{"formula": "AgPt2Se4", "sg": "P2/m", "xc": "r2SCAN+rVV10", "formation energy [eV/atom]": -0.35}
{"formula": "B33 HfPt", "sg": "#63", "experimental value": "formation enthalpy -226 kJ/mol (experimental value quoted from Gachon et al.)", "xc": "AM05", "formation energy [eV/atom]": -1.10}